| Formula | Space group | Case | Theory | Remark | Result | experimental value |
|---|---|---|---|---|---|---|
| LiTlSn | F-43m | - | r²SCAN | - | magnetic moment 0.0 μB/atom | - |
| chalcopyrite zinc tin phosphide | - | - | PET-OMAD-S (machine-learned potential) | - | shear modulus (Hill average) 35.94 GPa; Young's modulus (Hill average) 92.07 GPa; elastic constant C11 100.2 GPa; elastic constant C12 54.11 GPa; elastic constant C13 54.75 GPa; elastic constant C33 103.1 GPa | - |
| Hf2ZrSe6 | P-31m | sheet, 2 layers | r²SCAN+D3(BJ)-ATM | - | cleavage energy 0.3 J/m2 | - |
| hcp Y | P63/mmc | +1.5% biaxial strain in the (11-20) plane | r²SCAN | - | density of states within about 0.2 eV of the Fermi level 1.933 states/eV per atom; mean Fermi velocity 2.698 10⁵ m/s; energy relative to the unstrained cell 3.831 meV/atom; mean in-plane stress, positive in tension 1.188 GPa | - |
| Ta3VC2 | P3m1 | - | GGA-PBEsol | - | density of states within about 0.2 eV of the Fermi level 0.332 states/eV per atom; shear modulus (Hill average) 139.1 GPa; Young's modulus (Hill average) 353.9 GPa; elastic constant C11 485.8 GPa; elastic constant C12 153.2 GPa; elastic constant C13 141.0 GPa | - |
| Si3Cl4F4 | Cc | - | r²SCAN+rVV10 with independent particles and HSE06's gap, where absorption reaches 1 per μm | by direct transitions alone, 0.03 eV above the indirect gap | photon energy at which absorption reaches 1 per μm 2.94 eV | - |
| MgSiO3 (magnesium metasilicate) | R-3c | - | PBE+D3(BJ) | - | electron effective mass 0.37 m_e | - |
| zinc-blende ZnSe | F-43m | - | GGA-PBE | doubtful | static dielectric constant 11 | static permittivity 9.2 (zincblende) |
| ordered Na0.5Li0.5Bi | P4/mmm | - | PET-OMAD, Reuss's bound at 300 K (on a structure that the potential relaxed and DFT didn't) | - | Reuss bulk modulus at 300 K by a learned potential 30 GPa | - |
| LN-type zinc metatitanate | - | - | rigid-ion Morse (force field) | - | volume 10 Å³/atom | - |
| WIr2Cu | P4/mmm | - | PET-MAD-S 1.6 (machine-learned potential) | - | shear modulus (Hill average) 116.6 GPa; Young's modulus (Hill average) 301.3 GPa; elastic constant C11 417.0 GPa; elastic constant C12 83.86 GPa; elastic constant C13 211.8 GPa; elastic constant C33 338.5 GPa | - |
| Ag3Sb | Pm-3n | - | GGA-PBEsol | - | density 9.70 g/cm³; states at Fermi level 0.15 per eV per atom | Ag3Sb (phase not stated): density 9.88 g/cm³ |
| Li4TcRhSi2 | R3m | - | r²SCAN | - | magnetic moment 0.0 μB/atom | - |
| HgTaS2 | P-6m2 | - | r²SCAN | - | density 8.20 g/cm³; cohesive energy 4.47 eV/atom; states at Fermi level 0.55 per eV per atom | - |
| SrIBrF | I4/mmm | - | r²SCAN | - | formation energy -2.5 eV/atom | - |
| cubic barium chloride | Fm-3m | - | r²SCAN | - | density 3.50 g/cm³; energy above competing phases -2880 meV/atom; cohesive energy 4.50 eV/atom | BaCl2 (Pnma): density 3.885 g/cm³, cohesive energy 1282 kJ/mol, or 4.429 eV per atom (298 K, standard enthalpy of atomisation) |
| c-boron phosphide | - | at a pressure of 2 GPa | GW (G0W0@PBE) | - | calculated band gap 1.9 eV | BP (F-43m) at ambient pressure: band gap 2.2 eV (powder, optical spectroscopy) |
| AlTe | P63/mmc | - | vdW-DF3-opt2 | - | formation energy -0.4 eV/atom | - |
| FeAsO3 | R-3 | - | r²SCAN+rVV10 | - | density 4.47 g/cm³; energy above competing phases 52 meV/atom; cohesive energy 4.77 eV/atom | - |
| Sr2CaGeH2 | Cmcm | - | r²SCANh | - | calculated least direct gap 1.09 eV; density 3.37 g/cm³; energy above competing phases 63 meV/atom | - |
| NaCl-type strontium telluride | - | - | GGA-PBE | - | volume 38 Å³/atom | - |
| Au3Ag3Sn2 | P-6m2 | - | GGA-PBEsol | - | formation energy -0.1 eV/atom | - |
| Li2MgIn | Fm-3m | - | DFT-LDA | without LO-TO splitting | highest zone-center phonon 347 cm-1 | - |
| HgI2 (mercuric iodide) | P-3m1 | - | r²SCAN+D4 | - | formation energy -0.3 eV/atom | HgI2 (α (red, tetragonal), P42/nmc): formation enthalpy -105.4 kJ/mol (298.15 K) |
| K2TeI2Br4 | I4/m | - | r²SCAN+rVV10 | - | density 4.05 g/cm³; energy above competing phases 11 meV/atom; cohesive energy 2.51 eV/atom | - |
| CsCdScTe3 | Cmcm | - | r²SCAN, of the electrons alone, at long wavelengths | - | birefringence 0.616; refractive index 2.648 | - |
| Mn2Fe3B4 | Immm | - | GGA-PBEsol | - | mean linear thermal expansion at 300 K in the full quasi-harmonic approximation by PBEsol 6.4 10⁻⁶/K; share of the other modes' expansion at 300 K that stiffening modes cancel, by PBEsol 1 % | - |
| Rb2Hf(BO3)2 | R-3m | - | HSE | - | calculated least direct gap 5.77 eV | - |
| Zn4SSe2Te | P3m1 | (11-20) slab, 4.0-Å-thick slab | HSE06@PBE | - | surface electron affinity 2.8 eV | - |
| BaCrS2Br | P4/mmm | - | r²SCAN+rVV10 | - | formation energy -1.5 eV/atom | - |
| Ni3V2S6 | R-3 | - | r²SCAN | - | magnetic moment 0.2 μB/atom | - |
| wolframite-type nickel molybdate | P2/c | - | r²SCAN+U | - | volume 11 Å³/atom | - |